Computed values

With r2SCAN+D3(BJ), we obtain for BiGaSe2Te (space group P21/m) (at 3 GPa) a min. optical phonon freq. at Γ (imag. as negative) of -47.76 1/cm.
With r²SCAN, we obtain for Pt on Si's site next to interstitial C in diamond cubic Si (space group Fd-3m) (remark: Pt_Si–C_i(0) can rearrange into a lower defect; the host may rearrange around Pt_Si–C_i(0); Pt_Si–C_i can rearrange into a lower defect) a complex binding energy (Pt(Si)^{×} + C(i)^{×} → (Pt(Si)–C(i))^{×}, > 0 is attractive) of 1.52 eV.
Calculations on AlMnCrC (space group P-3m1) with r²SCAN yield an average interband dielectric loss factor ε″ over the 800–2500 nm band of 26.
With r²SCAN, we obtain for In8Ir4Sr (space group I4/mmm) a real relative permittivity (n² − k²) at 633 nm of -1.7 and an ε_2 at 633 nm of 7.7.
With r²SCAN, we obtain for ordered Rb0.5K0.5Cl (space group R-3m) a min. optical phonon freq. at Γ (imag. as negative) of 83.62 1/cm.
Calculations on the (10-11) surface of Tl(OH)F2 (space group R3m) with r2SCAN+rVV10 yield a γ_surf of 0.20 J/m2.
Calculations on Mn5(HAsO4)2(AsO4)2·4H2O (space group C2/c) with r2SCAN+U yield a net magnetic moment μ of 0.13 μB per atom.
Calculations on a Li(Zn) center in V2Zn4O9 (space group P2_1) (site 2a at 0.26 0.38 0.74, in the growth that favours it most) with r2SCAN with HSE06 band edges yield a formation energy (E_F = E_g/2) of 0.78 eV.
With r²SCAN, we obtain for the 121Sb Mössbauer spectrum of TaTi2Sb (space group Ama2) a Sb isomer shift relative to InSb of 3.22 mm/s, an e²qQ for Sb of -0.25 mm/s, a zz component of the Sb electric-field-gradient tensor in its principal axis system of 0.58 ×10²¹ V/m² and an EFG asymmetry (Sb) of 0.01.
With r2SCAN+rVV10, we obtain for AgKB2Br8 (space group R-3) an effective mass of conduction electrons within the a–b plane of 0.43 m0 and an electron effective mass along [001] of 0.80 m0.
Calculations on GaInAg2SeTe3 (space group P1) (P1 order with 50% unlike pairs) with GGA-PBEsol yield an enthalpy of formation of -0.22 eV per atom.
With r²SCAN, we obtain for Rh2Sc6O (space group P2_1/c) a bulk resistivity times mean free path along the axis where the product is largest of 49.9 ×10⁻¹⁶ Ω m² and a spin polarization of the current of 1 %.
Calculations on Al4Pt2Ho3 (space group P-62m) with GGA-PBEsol yield a theoretical density of 9.38 g/cm³, an E_hull (compound itself excluded from the hull) of 83 meV per atom and a DOS at the Fermi level of 0.40 per eV per atom.
Calculations on aluminum oxide hydroxide (AlO(OH)) (space group Pmn2_1) with r2SCAN+D3 yield a unit cell dimension a of 2.825 Å, a b-axis lattice constant of 4.208 Å and a cell length c of 4.697 Å. Experiment gives it a = 2.83 Å (single crystal, 295 K, single-crystal X-ray diffraction, on the paper's own axes).
Calculations on Zn5Pd6Ti (space group P2/m) with r²SCAN yield an intraband plasma frequency of 3.62 eV, a Fermi-surface rms average of v_F of 4.67 ×10⁵ m/s, a λ × ρ_0 of 19.6 ×10⁻¹⁶ Ω m², a minimum plasma frequency of 2.79 eV, a Drude plasma energy (maximum over directions) of 4.64 eV and a resistivity × MFP along the best axis of 12.9 ×10⁻¹⁶ Ω m².
Calculations on Ca2Cu(PO4)2 (space group P-1) with r2SCAN shifted to the HSE06 gap yield a RI at 589 nm (29° from the c axis) of 1.59, a refractive index at 589 nm for light polarized at 27° to a of 1.66 and a refractive index for 589 nm light polarised at an angle of 58° to the b-axis of 1.67.
Calculations on AgNa6Br8 (space group Fm-3m) with r2SCAN+rVV10 yield an ε_2 at 0.5 eV excluding the intraband (Drude) term of 0.36, an ε_2 at 0.75 eV excluding the intraband (Drude) term of 0.01, an ε_2 at 1 eV excluding the intraband (Drude) term of 1.7, an ε_2 at 1.25 eV excluding the intraband (Drude) term of 1.2, an ε_2 at 1.5 eV excluding the intraband (Drude) term of 1.2 and an ε_2 at 2 eV excluding the intraband (Drude) term of 1.2.
Calculations on IrErGe (space group Pnma) with r²SCAN yield an enthalpy of formation of -1.05 eV per atom.
With r2SCAN+rVV10, we obtain for the Fd-3m ZnGa2O4(100)/P4mm PbTiO3(210) interface a shortest distance across the interface of 1.82 Å.
Calculations on the F-43m AlAs(110)/F-43m BN(110) interface with r2SCAN+rVV10 yield a work of separation W_sep of 0.33 J/m2, a shortest distance across the interface of 1.96 Å and an interfacial dipole of -0.17 eV.
Calculations on a Sb(Sn) center in SrSn2Cl6·5H2O (space group C2/c) with r2SCAN+rVV10 with HSE06 band edges (remark: further charges may be stable) yield a no. of unpaired e⁻ (charge +1) of 0.00, a no. of unpaired e⁻ (charge -1) of 0.00, a no. of unpaired e⁻ (charge -2) of 1 and a no. of unpaired e⁻ (charge -3) of 0.00.
With r2SCAN+rVV10 with HSE06 band edges, we obtain for a V(As) center in arsenic(II) sulfide (AsS) (space group Pbcn) (site 8d at 0.12 0.14 0.2, in the growth that favours it most) a defect formation energy of the +1 charge state for E_F at the valence band edge of 0.48 eV, a defect formation energy of the -2 charge state for E_F at the valence band edge of 3.40 eV and a defect formation energy of the -3 charge state for E_F at the valence band edge of 4.91 eV.
Calculations on TiV2Al (space group F-43m) with r²SCAN yield a density of electronic states at ε_F of 0.83 per eV per atom.
Calculations on Ga3AlSi2O10 (space group Pnn2) with GGA-PBEsol yield a ⟨ε_∞⟩ of 3.165 and a static refractive index n(0) averaged over directions of 1.779.
Calculations on AlTcGe (space group P4/nmm) with r²SCAN yield an enthalpy of formation of -0.42 eV per atom.
Calculations on CoNi2Li3O6 (space group C2/m) with r2SCAN+U yield a V/N of 8.3 Å3/atom.
With HSE06, with r2SCAN's spin-orbit correction, we obtain for HfHg3Se2Cl6 (space group P2_1/c) a computed bandgap of the photodiode absorber of 3.95 eV.
Calculations on Al3Cu2Rh (space group P-3m1) with r²SCAN yield a c-axis resistivity scaling figure of merit (ρ_0λ) of 16.73 10⁻¹⁶ Ω m².
With r2SCAN+rVV10, we obtain for BaYAgTe2S (space group Cmcm) (at 600 K) an a-axis phonon thermal conductivity κ_ph of 1.2 W/m·K, a lattice thermal conductivity along the b axis of 0.78 W/m·K and a c-axis phonon thermal conductivity k_ph of 0.94 W/m·K.
Calculations on Ga3Ti3HfLu2N3 (space group Cm) with r²SCAN yield a computed electronic band gap of 0.00 eV.
Calculations on the (11-20) surface of Au3Pt (space group P-6m2) (8.4 Å film) with SCAN+rVV10 yield a computed electronic band gap of 0.00 eV.
Calculations on CuZrGe2 (space group P4/nmm) with r²SCAN yield a minimum copper–germanium bond distance d_min of 2.46 Å, a closest Ge–Ge contact distance of 2.68 Å and a minimum zirconium–germanium bond distance d_min of 2.81 Å.